When Ca1 Pa1 Te4 Tl2 (space group P2/m) is calculated with r²SCAN+rVV10, the valence-band separation Ev1 − Ev2 within the VBM spin channel is 0.68 eV.
We ran r²SCAN+rVV10 on Ge1 In2 Se1 (space group I-42d) and found that its cell volume per atom is 29 A^3/atom.
When YCrWO6 (space group Pna21) is calculated with r²SCAN+U, the per-atom electron population of the occupied O(2p) states is 4.9 and the centre of gravity of the occupied O 2p states with respect to the top of the valence band is -3.33 eV.
We ran r²SCAN+rVV10 on CuScSb2S5 (space group Cmc21) and found that its m*e (∥ layers) is 0.39 mₑ, its n-type DOS effective mass is 0.45 mₑ, its effective density of states in the conduction band at 300 K is 7.5e+18 cm^-3, its splitting between the lowest and second-lowest conduction bands is 0.15 eV, its hole eff. mass is 1.1 mₑ and its in-plane hole effective mass is 0.72 mₑ.
When the (001) facet of Cl5 Cs2 Nd1 (space group Pnma) is calculated with r²SCAN+rVV10, the γ_surf is 0.2 J m⁻².
We ran DFT (r2SCAN) on Ag1 O2 Y2 (space group I4/mmm) and found that its density ρ is 5.793 g/cm³, its average nearest-neighbor distance is 2.456 angstrom, its length of lattice vector a is 3.907 angstrom, its c lattice constant is 11.93 angstrom and its mean distance between the silver site and the 22 closest atoms is 3.596 angstrom.
We ran r²SCAN shifted to the HSE06 gap on CaAu2(SO4)4 (space group C2/m) and found that its threshold energy for direct absorption of 1 per micrometer is 3.79 eV, its calculated offset of the absorption onset above the band gap is 0.17 eV, its threshold energy for direct absorption of 10 per micrometer is 4.08 eV, its optical absorption coefficient for vertical transitions at a wavelength of 589 nm is 0.00 per μm and its η_max of an ideal 0.5 μm thick solar cell (direct transitions only) is 0.4 %.
When substitutional bismuth on the selenium site in ordered ZnS0.75Se0.25 (space group P63mc) (1 in 6) is calculated with r²SCAN+rVV10, the substitutional energy is 3.4 eV.
We ran optB88-vdW on HfTi3 (space group P4/mmm) and found that its density of states N(E) averaged over approximately EF ± 0.2 eV is 1.685 states/eV per atom and its mean Fermi speed is 3.382 10⁵ m/s.
When As2 In4 N1 Sb1 (space group R3m) is calculated with DFT (r2SCAN), the length of lattice vector a is 4.193 angstrom, the c lattice constant is 41.87 angstrom, the density ρ is 5.822 g/cm³ and the average nearest-neighbor distance is 2.488 angstrom.
We ran r²SCAN with HSE06 band edges on a barium vacancy in ordered Ba0.75Sr0.25O (space group Cmmm) (site 2a at 0 0 0) (remark: further charges may be stable) and found that its ε(-/2-) − Ev is 0.53 eV and its Ec − ε(-/2-) is 2.87 eV.
When Cu3 Fe5 Gd2 Li2 (space group Pmmm) is calculated with PBE+U, the net spin moment is 0.3 Bohr magnetons per atom.
We ran DFT (r2SCAN) on Au2 Ba1 In2 (space group C2/m) and found that its ratio of absorption cross-section to particle volume for a small sphere suspended in water at wavelengths of 400 to 700 nm is 25 μm²/μm³ and its ratio of absorption cross-section to particle volume for a small sphere suspended in water at wavelengths of 700 to 1350 nm is 4.8 μm²/μm³.
When Rh1 Si3 Y2 (space group P63/mmc) is calculated with DFT (r2SCAN), the average Bader charge of Y is 1.73 e, the average Bader charge of Rh is -1.52 e and the average Bader charge of Si is -0.64 e.
We ran DFT (r2SCAN) on Ca2 In1 (space group Pnma) and found that its cell volume per atom is 32 A^3/atom. In experiments on it, the volume is 32.53 Å³/atom (diffraction).
We ran r²SCAN+rVV10 shifted to the HSE06 gap on La1 Se6 Tb2 Tl3 (space group C2/m) and found that its n (E ∥ a, λ = 589 nm) is 2.95, its n (E ∥ b, λ = 589 nm) is 2.95 and its n(589 nm, E ⊥ ab) is 3.04.